compound; space group; measured; functional; result
Co2P; Pnma; -; r²SCAN; "highest spin moment in any atom-centred sphere 1.23 μB; energy of the most stable non-altermagnetic spin configuration with respect to the most stable altermagnetic one -0.6 meV per magnetic atom"
MnMgBaS3; Cmcm; -; r²SCAN; highest spin moment in any atom-centred sphere 4.00 μB
Al2V3Ti; P4/nmm; -; r²SCAN; "highest spin moment in any atom-centred sphere 1.65 μB; energy of the most stable non-altermagnetic spin configuration with respect to the most stable altermagnetic one -53 meV per magnetic atom"
FeO; C2/m; FeO (Fm-3m): ordered moment = 4.03 μB (for Fe, for the composition Fe₀.₉₉O, at 8 K, by neutron diffraction, on a powder); r2SCAN+U; highest spin moment in any atom-centred sphere 3.37 μB
Ag2Pu2O7; C2/m; -; r2SCAN+U; "highest spin moment in any atom-centred sphere 2.53 μB; energy of the most stable non-altermagnetic spin configuration with respect to the most stable altermagnetic one -7.6 meV per magnetic atom"
PuBiPbO6; P-31c; -; r2SCAN+U; highest spin moment in any atom-centred sphere 1.32 μB
xanthiosite (Ni3As2O8); P21/c; -; r2SCAN+U; "highest spin moment in any atom-centred sphere 1.71 μB; energy of the most stable non-altermagnetic spin configuration with respect to the most stable altermagnetic one -2.0 meV per magnetic atom"
Ni12GdB6; R-3m; -; r²SCAN; highest spin moment in any atom-centred sphere 7.05 μB